DFT results

crystal  space group  system  functional  result  lab value
orthorhombic MgIn$_2$Te$_3$  Immm  -  r²SCAN+rVV10  lowest principal plasma energy 3.50 eV; planar-surface α$_s$ 53 %; LSPR quality factor −ε′/ε″ (λ = 1064 nm) 1.57; R at 1064 nm 55 %; visible light transmittance of a film 10 nm thick 34 %; polarization-dependent reflectance difference (1064 nm) 73 points  -
rhombohedral Na$_3$(SeO$_3$)F  R3m  -  r2SCAN  volumetric mass density 3.00 g cm⁻³; decomposition energy (negative if stable) 81 meV per atom; cohesive energy 3.73 eV/atom  -
rhombohedral Eu$_2$IrCu$_3$  R-3m  -  r2SCAN  net spin moment 2.36 Bohr magnetons per atom  -
rock-salt AgBr  Fm-3m  at 8 GPa  GFN1-xTB (tight binding)  atomic volume 22.5 Å³/atom  AgBr (Fm-3m) at ambient pressure: volume = 24.07 Å³/atom (diffraction)
tetragonal Li$_3$Si$_2$  I4$_1$/amd  -  r2SCAN  atomic volume 15.9 Å³/atom  -
tetragonal BeZnS$_2$  P-4m2  -  MACE-MPA-0 (machine-learned potential)  elastic tensor component C$_{44}$ 58.96 GPa; ν$_{VRH}$ 0.270; polycrystalline longitudinal sound velocity 6.444 km s⁻¹; shear sound speed (polycrystalline) 3.619 km s⁻¹; Debye temperature from elastic constants 464.5 K  -
rhombohedral La$_2$CH  R-3m  -  anisotropic Eliashberg theory in r²SCAN  anisotropic Eliashberg T$_c$ (r2SCAN) 0.9 K  -
tetragonal CsTlPo$_2$  I4/mcm  -  r²SCAN+rVV10  volumetric mass density 7.55 g cm⁻³; cohesive energy 2.57 eV/atom  -
Rb3NiO2(O2)2  P-1  -  r²SCAN+U  highest magnetic moment on any atom 0.78 μ_B; magnetization 0.06 T; FM stabilisation energy against the most favourable competing order -1 meV per magnetic atom  -
rhombohedral AlCrO$_3$  R3c  double counting: following, kelvin: 600  PBEsol+DMFT at 600 K, paramagnetic  DMFT band gap in the paramagnetic phase 2.9 eV; largest long-lived local moment of the paramagnet along a single axis from dynamical mean-field theory 2.9 μ_B; largest unscreened (instantaneous) local moment along one axis within DMFT 3.08 μ_B  -
hexagonal Ru$_2$Os$_4$B$_7$H  P6$_3$/mmc  -  PBEsol  heat of formation -0.26 eV/atom  -
orthorhombic IrReO$_4$  Cmmm  -  PBEsol  atomic volume 10.7 Å³/atom  -